Formula, Symmetry, Case, Method, Remark, Result, measured
BaPt4In6, P-6m2, -, r²SCAN, "metallic, and in good metals electrons carry most of the heat", bulk over shear modulus 2.66; longitudinal sound speed 3.76 km/s; transverse sound speed 1.88 km/s; mean sound speed 2.11 km/s; Debye temperature 226 K; minimum lattice thermal conductivity 0.54 W/(m K), -
CdSnS2, No. 12, -, r²SCAN, -, lowest optical phonon at the zone centre (negative if imaginary) 29.80 cm⁻¹, -
BaPd(PO4)2, No. 12, "H interstitial, equilibrated with the crystal's decomposition phases", r2SCAN with HSE06 band edges, further charges may be stable, formation energy with Fermi level in mid gap 0.34 eV, -
B2 ThTe, -, -, r2SCAN+rVV10, -, energy of formation -1.28 eV/atom, -
YZr2Rh3, No. 123, -, HSE06, -, bulk modulus 139 GPa, -
CaLaCoNbO6, Pc, -, r2SCAN+U, -, energy above hull 0.0 meV/atom; density 5.71 g/cm³, -
Na2CeInTe4, No. 10, -, HSE06, -, computed band gap 0.45 eV, -
SrGa2Al2, P4/nmm, -, r²SCAN, -, absorption of a small sphere in water (400 to 700 nm) 9.1 μm²/μm³; absorption of a small sphere in water (700 to 1350 nm) 5.2 μm²/μm³, -
Tl3SbS3, No. 160, (11-20) surface, r2SCAN+rVV10, -, surface energy 0.38 J/m2, -
Fr2CuAmBr6, No. 225, -, HSE06, -, computed least direct gap 1.09 eV, -
ZrWN, P31m, -, MACE-MPA-0 (machine-learned potential), -, lowest optical phonon at the zone centre (negative if imaginary) 15.82 cm⁻¹, -
CeCoGe3, No. 42, -, r²SCAN, doubtful: a label or description may not fit the structure that was computed, lattice constant a 6.062 Å; lattice constant b 6.064 Å, -
Ca5Ga2As6, Pbam, -, r2SCAN + SOC, "The undoped crystal's own electrons and holes change the coefficient by 10 μV/K or more up to 10¹⁹ per cm³ at 600 K and up to 10²⁰ at 900 K, and the second set's often at heavier doping and lower temperature too. Those values, of which some even have their sign reversed, hang on the gap, and on giving electrons and holes the same relaxation time. r2SCAN usually makes a gap too narrow. HSE06 gives these bands a gap of 0.69 eV", "undoped conductivity over relaxation time (a, 300 K) 0.00042 ×10¹⁸ per Ω m s; undoped conductivity over relaxation time (a, 600 K) 0.028 ×10¹⁸ per Ω m s; undoped conductivity over relaxation time (a, 900 K) 0.13 ×10¹⁸ per Ω m s; undoped conductivity over relaxation time (b, 300 K) 0.0024 ×10¹⁸ per Ω m s; undoped conductivity over relaxation time (b, 600 K) 0.23 ×10¹⁸ per Ω m s; undoped conductivity over relaxation time (b, 900 K) 1.1 ×10¹⁸ per Ω m s", -
Sr3Fe3TaSi2O14, No. 150, -, HSE06, -, computed band gap 4.12 eV, -
Ba3Ge2Si2, C2/m, -, r²SCAN, -, reflectance (450 nm) 33 %; reflectance (550 nm) 36 %; reflectance (633 nm) 38 %; reflectance (650 nm) 39 %, -
MgAuAl, Pnma, -, r²SCAN, -, bulk modulus 94 GPa, -
Y2RhSbO7, No. 74, at T = 600 K, r²SCAN, -, frequency below which heat is carried in 100 nm grains (50%) 78 cm-1; frequency below which heat is carried in 100 nm grains (90%) 285 cm-1, -
Na5AuSe12, No. 4, -, r2SCAN+rVV10, -, volume 26.0 Å³/atom, volume 26.40 Å³/atom (diffraction)
LaTeSe2O, P4/nmm, -, N12, -, density of states within about 0.2 eV of the Fermi level 0.154 states/eV per atom, -
WCo3Si4, No. 146, -, r²SCAN, -, lowest optical phonon at the zone centre (negative if imaginary) 128.9 cm⁻¹, -
InCrSe3, Pnma, -, r2SCAN+rVV10, -, Neel temperature 117 K; mean field temperature 237 K; Curie Weiss temperature 201 K; magnon bandwidth 68 meV; slowest magnon speed 2.4 km/s, -
Pb2PaMoO6, No. 12, -, r2SCAN+U, -, energy above hull 39 meV/atom; density 9.30 g/cm³; formation energy with spin-orbit coupling -2.325 eV/atom, -
SrAg2Si2, I4/mmm, -, r²SCAN, -, phonon-limited resistivity at 300 K 10.0 μΩ cm, -
MoCoIrGe, No. 216, -, PET-OMat-S (machine-learned potential), -, volume 13.6 Å³/atom, -
PdPt7Ge2Bi2, No. 139, -, r²SCAN, -, mean Bader charge (Pd) 0.19 e; mean Bader charge (Pt) -0.44 e; mean Bader charge (Ge) 0.75 e; mean Bader charge (Bi) 0.70 e, -
ScCuAl5, No. 123, -, r²SCAN, -, mean interband ε2 from 800 to 2500 nm 31, -
NbNi2Pt2, C2/c, -, r²SCAN, -, "electrons per atom (filled shells, Nb 4d) 4.2; band centre from the Fermi level (filled shells, Nb 4d) -3.27 eV; electrons per atom (filled shells, Ni 3d) 8.8; band centre from the Fermi level (filled shells, Ni 3d) -1.69 eV; electrons per atom (filled shells, Pt 5d) 8.9; band centre from the Fermi level (filled shells, Pt 5d) -3.95 eV", -
U3F12·H2O, No. 8, -, r2SCAN+U, -, magnetisation 0.29 T, -
Mg2Co3Zn, No. 166, -, r²SCAN, -, mean Bader basin volume (Mg) 5.9 Å³; mean Bader basin volume (Co) 18.1 Å³; mean Bader basin volume (Zn) 16.9 Å³, -
Ca2HgNSb, P4/mmm, -, r²SCAN, -, lowest optical phonon at the zone centre (negative if imaginary) 36.36 cm⁻¹, -
rutile (TiO2), -, Zn interstitial, HSE06, further charges may be stable, zero phonon line (hole capture at charge +1) 3.22 eV; relaxation energy (hole capture at charge +1) 0.86 eV; mean phonon energy (hole capture at charge +1) 82 meV; lower bound on the Huang Rhys factor (hole capture at charge +1) 10.4; classical barrier to nonradiative capture (hole capture at charge +1) 1.63 eV; emission peak if radiative (hole capture at charge +1) 2.36 eV, -
Sr4CaYCu4Co2O14, No. 12, -, r2SCAN+U, -, shear modulus 61.1 GPa; Young's modulus 157 GPa; Poisson ratio 0.29; density 5.38 g/cm³; hydrostatic bulk modulus 123 GPa; universal anisotropy index 0.10, -